Laboratory data

Experiment gives CaB2H4O6 (C2/c, 52 atoms per cell, diffraction) a unit-cell volume of 425.4 Å³.
Experiment gives BaTbF6 (Cmme, 32 atoms per cell, 293 K, diffraction) a unit-cell volume of 493.5 Å³.
Experiment gives C9H5ClOS (P-1, Z = 2, 130 K, diffraction) a unit-cell volume of 380.9 Å³.
Experiment gives PrMg3 (Fm-3m, Z = 4, diffraction) a unit-cell volume of 407.7 Å³.
Experiments find that La2TiO5 (Pnma, Z = 4, diffraction) has a unit-cell volume of 490.2 Å³.
Experiments find that ScOs2 (hexagonal Laves C14, MgZn2-type, P63/mmc, Z = 4, 300 K, powder XRD) has a unit-cell volume of 197.1 Å³.
Experiment gives LiPd2Pb (cubic, Fm-3m, 16 atoms per cell, X-ray diffraction) a unit-cell volume of 259.7 Å³.
Experiment gives Ni3Ga (Cu3Au type, Pm-3m, 4 atoms per cell) a unit-cell volume of 45.73 Å³.
Experiment gives H5PdC4SO3F3 (R-3, hexagonal axes, 306 atoms per cell, 100 K, diffraction) a unit-cell volume of 3677 Å³.
Experiment gives Ba2SmInTe5 (Cmc21, Z = 4, 153 K, diffraction) a unit-cell volume of 1287 Å³.
Experiment gives Cu2MnSiS4 (Pmn21, 16 atoms per cell, 295 K, powder XRD) a unit-cell volume of 300.3 Å³.
Experiment gives Na3Ca3AlP4 (P63mc, 22 atoms per cell, 200 K, diffraction) a unit-cell volume of 511.2 Å³.